| crystal | space group | system | measured | method | remark | result |
|---|---|---|---|---|---|---|
| low quartz (silicon dioxide) | - | +1.5% biaxial strain parallel to (0001) | unstrained SiO2 (quartz, P3121): thermal conductivity 6.69 W/(m K) (single crystal, in the basal plane, approximate value) | DFT (PBEsol) | - | lowest optical phonon frequency at Γ (imaginary shown as negative) 109.9 cm⁻¹; lattice thermal conductivity perpendicular to the c axis at room temperature 3.214 W/m-K |
| half-Heusler LuNiSb | F4̄3m, #216 | - | thermal conductivity 5.9 W/(m K) (polycrystal, 300 K, less the electrons' part, laser flash) | DFT (PBEsol) | - | lowest optical phonon frequency at Γ (imaginary shown as negative) 161.4 cm⁻¹; κ_l,avg (300 K) 12.13 W/m-K; average lattice thermal conductivity of the isotopically pure crystal at room temperature 12.32 W/m-K |
| WSiC2 | P-4m2 | - | - | DFT (PBEsol) | - | lowest optical phonon frequency at Γ (imaginary shown as negative) 186.3 cm⁻¹ |
| hcp hafnium | P6₃/mmc, #194 | - | - | CHGNet 0.3.0 (machine-learned potential) | - | lowest optical phonon frequency at Γ (imaginary shown as negative) 35.05 cm⁻¹ |
| zinc blende ZnS | - | +2.4% (001) biaxial strain, out-of-plane dimension fixed | - | DFT (PBEsol) | - | lowest optical phonon frequency at Γ (imaginary shown as negative) 256.5 cm⁻¹ |
| CdAs2 | I4122 | -1.6% biaxial strain in the (001) plane | - | DFT (PBEsol) | - | lowest optical phonon frequency at Γ (imaginary shown as negative) 48.81 cm⁻¹ |
| ordered Ga₀.₅Al₀.₅P | P3m1, #156 | - | - | DFT (PBEsol) | - | lowest optical phonon frequency at Γ (imaginary shown as negative) 86.48 cm⁻¹; κ_l,avg (300 K) 49.04 W/m-K; lattice thermal conductivity perpendicular to the c axis at room temperature 52.89 W/m-K; lattice thermal conductivity κ_L along c at room temperature 41.34 W/m-K; average lattice thermal conductivity of the isotopically pure crystal at room temperature 50.14 W/m-K |
| C40 tungsten disilicide | - | - | - | DFT (PBEsol) | - | lowest optical phonon frequency at Γ (imaginary shown as negative) 154.5 cm⁻¹ |
| Ti₃Mo₃Al₂ | R32, #155 | - | - | PET-OMat-S (machine-learned potential) | - | lowest optical phonon frequency at Γ (imaginary shown as negative) 103.0 cm⁻¹ |
| LaSi₂Ge₂ | P3̄m1, #164 | - | - | DFT (PBEsol) | - | lowest optical phonon frequency at Γ (imaginary shown as negative) 93.77 cm⁻¹; phonon-limited in-plane resistivity ρ_ab at room temperature 29.32 μΩ-cm; phonon-induced electrical resistivity in the c direction at room temperature 41.19 μΩ-cm; λ_e-ph 0.865; electron mean free path λ (300 K) 3.913 nm |
| rock salt tantalum monocarbide | Fm3̄m, #225 | +1% (001) biaxial strain, out-of-plane dimension fixed | unstrained TaC (Fm-3m): resistivity 25 μΩ cm (295 K, handbook value), electron–phonon coupling constant 0.62; unstrained TaC (fcc, Fm-3m): resistivity 30 μΩ cm (pyrolytic deposit) | r2SCAN meta-GGA | - | lowest optical phonon frequency at Γ (imaginary shown as negative) 508.6 cm⁻¹; phonon-limited in-plane resistivity ρ_ab at room temperature 24.80 μΩ-cm; phonon-induced electrical resistivity in the c direction at room temperature 20.47 μΩ-cm; λ_e-ph 1.095; electron mean free path λ (300 K) 3.154 nm |
| Na₂Zn | I4/mcm, #140 | - | - | SevenNet-0 (machine-learned potential) | - | lowest optical phonon frequency at Γ (imaginary shown as negative) 73.26 cm⁻¹ |
| D022 titanium trialuminide | I4/mmm, #139 | under an applied pressure of 3 GPa | - | EAM (force field) | doubtful: it relaxed to a cell whose proportions differ from the given one's by over 8% | lowest optical phonon frequency at Γ (imaginary shown as negative) 233.8 cm⁻¹ |
| YTe | P-6m2 | - | - | DFT (PBE) | - | lowest optical phonon frequency at Γ (imaginary shown as negative) 156.2 cm⁻¹ |
| Ti₃CdN | Pm3̄m, #221 | - | - | PET-OMat-S (machine-learned potential) | - | lowest optical phonon frequency at Γ (imaginary shown as negative) 163.3 cm⁻¹ |
| NiAgCu₂ | I4/mmm, #139 | - | - | r2SCAN meta-GGA | - | lowest optical phonon frequency at Γ (imaginary shown as negative) 142.1 cm⁻¹ |